Simulation summary

DFT (r2SCAN) run on Li9Sm2Tl5 [C2] finished: formation energy from the elements = -0.29 eV per atom
DFT (r2SCAN) run on ZnMn2Se3 [Imm2] finished: largest atomic magnetic moment = 4.25 μB, Js = 0.00 T, FM stabilisation energy against the most favourable competing order = -100 meV per magnetic atom
PBE+D3(BJ) run on 2H-SnS2 [P-3m1] finished: cell volume per atom = 22.4 Å3/atom
PBEsol+DMFT at 1200 K with a fixed double counting run on C14 FeBe2 [P63/mmc], double counting: fixed, kelvin: 1200 finished: magnetic-ion character at the poorer band edge in DMFT, set to 0 if gapless or if a wide band determines the gap = 0.0 %
r2SCAN+U run on NaNiGaF6 [P312] finished: density = 3.96 g/cc, energy above the convex hull of competing phases = 0 meV atom⁻¹
r2SCAN+rVV10 run on K2NaTlP2 [Ibam] finished: density = 3.70 g/cc, energy above the convex hull of competing phases = 29 meV atom⁻¹, cohesive energy Ec = 2.49 eV per atom
DFT (r2SCAN) run on NaAlSi2P4 [I-4] finished: density = 2.32 g/cc, energy above the convex hull of competing phases = 141 meV atom⁻¹, cohesive energy Ec = 3.77 eV per atom
r2SCAN with spin-orbit coupling, self-consistent run on Bi2MnTe4 [R-3m] finished: MAE per unit volume K in r2SCAN with self-consistent spin-orbit coupling = 0.11 MJ/m³, E_MCA per magnetic atom (self-consistent r2SCAN+SOC) = 0.157 meV
DFT (r2SCAN) run on Hf3TcNi2Sb3 [P3m1] finished: density = 10.49 g/cc, cohesive energy Ec = 5.26 eV per atom, total DOS at the Fermi energy = 0.239 per eV per atom
r2SCAN+D4 run on rhombohedral LaWN3 finished: magnetization M = 0.00 μB per atom
DFT (PBE) run on Tl2PtHfS4 [I4/mcm] finished: CBM effective mass = 0.38 m0
DFT (r2SCAN) run on Na3CrO4 [I-42m] finished: calculated Eg^dir = 0.51 eV
rSCAN run on In2AlAs3 [I-4m2] finished: harmonic mean of the directional hole effective masses = 0.122 m0
r2SCAN+U run on double perovskite Ba2NiMoO6, neutral oxygen monovacancy, under oxygen-rich conditions finished: E_form = 4.78 eV
r2SCAN+rVV10 run on Rb2HfSe3 [R-3] finished: calculated E_gap = 2.33 eV
DFT (r2SCAN) run on Eu2BN2Br [Pnnm] finished: density = 5.64 g/cc, energy above the convex hull of competing phases = 61 meV atom⁻¹, cohesive energy Ec = 5.11 eV per atom
LAK run on Li7P5 [I-42m] finished: cell volume per atom = 16.2 Å3/atom
DFT (PBE) run on Sr2Mg [I4/mmm] finished: cell volume per atom = 42.7 Å3/atom
DFT (PBEsol) run on Mo3Cu [Pm-3m] finished: cell volume per atom = 14.3 Å3/atom
DFT (PBEsol) run on Cu3OI [Pm-3m] finished: density = 7.703 g/cc, average nearest-neighbor distance ⟨dNN⟩ = 2.251 angstrom, lattice parameter along the a axis = 4.158 angstrom, average of the 2 shortest interatomic distances from the Cu site = 2.079 angstrom
DFT-LDA run on LaCu2 [P6/mmm], at the lattice parameters of LaGa2 finished: bulk modulus B = 43 GPa
r2SCAN+rVV10 run on Ca(BF4)F [C2/c] (remark: without LO-TO splitting) finished: highest Γ-point phonon frequency = 1108 1/cm
DFT (r2SCAN) run on Tl2Te3 [Immm] finished: formation energy from the elements = -0.23 eV per atom [experimental value: Tl2Te3 (C2/c): formation enthalpy -90.2 kJ/mol (at 298 K, by electromotive force measurements)]
GW (G0W0@PBE) run on wurtzite GeC, +1% biaxial strain parallel to (0001) finished: calculated E_gap = 2.98 eV